First-principles data

Within DFT (r2SCAN), the calcium palladium silicide CaPdSi<sub>3</sub> (I4mm, #107) is found to have a volume of 17.6 Å³ per atom. Within DFT-PBEsol, α-KHF<sub>2</sub> (I4/mcm, #140) (at p = 8 GPa) (remark: doubtful; without LO-TO splitting) is found to have a maximum zone-center phonon frequency (no LO-TO splitting) of 1947 cm⁻¹. Measurements on KHF2 (I4/mcm) at ambient pressure find a highest zone-centre phonon of 1450 cm⁻¹ (infrared absorption between 90 and 293 K). MgNi<sub>2</sub>(BO<sub>3</sub>)<sub>2</sub> (P2/m, #10) was studied in r2SCAN+U, where its maximum local magnetic moment equals 1.72 Bohr magnetons, its volume magnetization μ<sub>0M</sub> equals 0.00 T and its energy advantage of parallel spin alignment over the best alternative arrangement equals -5 meV per magnetic atom. cuprite Cu<sub>2</sub>O was studied in HSEsol, where its computed bandgap energy equals 2.02 eV. As measured, Cu2O (Pn-3m) has a band gap of 2.0 eV (cuprite). Within GW (G₀W₀@PBE), wurtzite ZnSe is found to have a computed bandgap energy of 2.42 eV. As measured, it has a band gap of 2.87 eV (single crystal, 15 K, optical transmission). AlB<sub>2</sub>N<sub>2</sub>P (I-4m2, #119) (ε_[100] = -3.6%, uniaxial) was studied in DFT-PBEsol (remark: doubtful), where its c-axis component of the lattice thermal conductivity tensor at 300 K equals 79.19 W/(m·K). cristobalite-type BPO4 (I-4) (+1.5% biaxial strain in the (001) plane, other dimensions held) was studied in DFT (LDA) (remark: doubtful), where its directional harmonic mean hole mass ⟨1/m<sub>h</sub>*⟩⁻¹ equals 3.525 m₀. the niobium cobalt antimonide Nb<sub>4</sub>Co<sub>5</sub>Sb<sub>5</sub> (I-4, #82) was studied in hybrid DFT (HSE06), where its computed direct gap E<sub>g</sub>^dir equals 1.80 eV. AlSBr (I2<sub>1</sub>2<sub>1</sub>2<sub>1</sub>, #24) was studied in r2SCAN+rVV10, where its volume equals 26.0 Å³ per atom. OsPAs (Pmn2<sub>1</sub>, #31) (at p = 6 GPa) was studied in DFT-PBE (remark: doubtful), where its static dielectric constant ε<sub>0</sub> equals 30.7. Within DFT (r2SCAN), Na2HgO2 (I4/mmm) (remark: doubtful) is found to have a directional harmonic mean hole mass ⟨1/m<sub>h</sub>*⟩⁻¹ of 1.937 m₀. monoclinic C$_{2}$N$_{2}$PbS$_{2}$ (C2/c) was studied in r2SCAN+rVV10, where its heat of formation equals 0.04 eV per atom. Experimentally, it has a formation enthalpy of 115.06 kJ/mol. the iron platinum oxide FePt<sub>7</sub>O<sub>16</sub> (P-1, #2) was studied in DFT (r2SCAN), where its volume equals 10.7 Å³ per atom. Within DFT-PBEsol, the Ac-Os compound Ac<sub>3</sub>Os (P-3m1, #164) is found to have a total magnetic moment per atom of 0.00 Bohr magnetons per atom. Within DFT (r2SCAN), Na<sub>5</sub>(HPO<sub>4</sub>)(PO<sub>4</sub>) (Pm, #6) is found to have a heat of formation of -2.23 eV per atom. Within VASP (PBEsol with hybrid band edges), SnSe (dopant: Na, doping density: 10^18.85/cm³, growth: 440 °C at anion share 1) (remark: in holes, at the solubility limit) is found to have a common logarithm of the doping limit per cubic centimetre of 19.90. KH (Fm-3m) was studied in HSE06@PBE, where its computed bandgap energy equals 4.51 eV. Within r2SCAN+D4, SbCl<sub>3</sub>F<sub>6</sub> (P2<sub>1</sub>/c, #14) is found to have a heat of formation of -1.64 eV per atom. an InGa<sub>2</sub>Sb<sub>2</sub>As(11-20) slab (P3m1, #156) (d<sub>slab</sub> = 8.6 Å) was studied in DFT-PBEsol, where its mean distance to the closest neighbouring atom equals 2.587 Å, its film thickness measured between the outermost atomic centers equals 7.697 Å and its shortest interatomic distance equals 2.453 Å. Within DFT (r2SCAN), the copper gold sulfide CuAuS (Cmme, #67) is found to have a volume of 20.8 Å³ per atom. Within DFT (r2SCAN), double perovskite Ba<sub>2</sub>YIrO<sub>6</sub> is found to have a lowest of the three principal plasma energies of 1.86 eV, a fraction of incident solar radiation absorbed by a flat surface of 79 %, a quasi-static Q<sub>LSPR</sub> (−ε<sub>1</sub>/ε<sub>2</sub>) at 633 nm of 0.00, a reflectivity R(λ = 633 nm) of 16 %, a T<sub>vis</sub> (daylight, 10 nm thick film) of 81 % and a polarization-dependent reflectance difference (633 nm) of 0 points. Within DFT-PBE, a 2D form of tantalum sulfide TaS<sub>2</sub> (two monolayers stacked with a 180° twist, sulfur above sulfur) is found to have an electronic density of states near the Fermi level (within about 0.2 eV) of 0.744 states/eV per atom. Within DFT (r2SCAN), the cesium lithium cadmium selenide CsLi<sub>3</sub>Cd<sub>2</sub>Se<sub>4</sub> (P3m1, #156) is found to have a total magnetic moment per atom of 0.00 Bohr magnetons per atom. A 2D form of PtPdSe<sub>2</sub>S<sub>2</sub> was studied in AM05, where its computed direct band gap equals 1.073 eV. Within r2SCAN+rVV10, Ag<sub>3</sub>GaTe<sub>2</sub>I<sub>2</sub> (P-4m2, #115) is found to have a computed bandgap energy of 0.47 eV. L12 MgAg<sub>3</sub> (Pm-3m, #221) was studied in DFT-PBEsol, where its electronic density of states near the Fermi level (within about 0.2 eV) equals 0.279 states/eV per atom, its Fermi velocity averaged over the Fermi surface equals 12.61 10⁵ m/s, its direction-averaged ω<sub>p</sub> equals 8.678 eV and its orientationally averaged ρλ figure of merit equals 8.538 10⁻¹⁶ Ω m². Within DFT-PBEsol, zinc-blende ZnS (F-43m) (-0.8% uniaxial strain along [111]) is found to have a lattice parameter along the a axis of 5.348 Å, a calculated density of 4.232 g/cm3, a mean distance to the closest neighbouring atom of 2.312 Å, a min. S–1NN distance of 2.312 Å, a d<sub>max</sub> from S to its first coordination shell of 2.317 Å and a mean transverse strain ε<sub>trans</sub> of 0.201 %. In the lab, unstrained ZnS (F-43m) shows a = 5.41 Å (quoted from Landolt-Börnstein). In the lab, unstrained ZnS (sphalerite, F-43m) shows a density of 4.09 g/cm³. Within r2SCAN+rVV10, CaC<sub>8</sub>O (Pmmm, #47) is found to have a heat of formation of -0.32 eV per atom. Within MACE-MPA-0 (machine-learned potential), L10 AgAu (P4/mmm) is found to have a VRH shear modulus G of 26.34 GPa, a Hill Young's modulus E<sub>H</sub> of 72.81 GPa and a ΔH<sub>mix</sub> from the Fm-3m end members Ag and Au of -56.11 meV/atom. the yttrium zinc manganese nitride Y<sub>2</sub>ZnMn<sub>2</sub>N<sub>4</sub> (P3m1, #156) was studied in hybrid DFT (HSE06), where its computed bandgap energy equals 1.15 eV. Within DFT (r2SCAN), the Cs-Tl-Pb compound CsTlPb (I-42m, #121) is found to have a heat of formation of -0.17 eV per atom. the Cr-Pb compound CrPb<sub>2</sub> (P6<sub>2</sub>22, #180) was studied in DFT-PBEsol, where its computed bandgap energy equals 0.00 eV.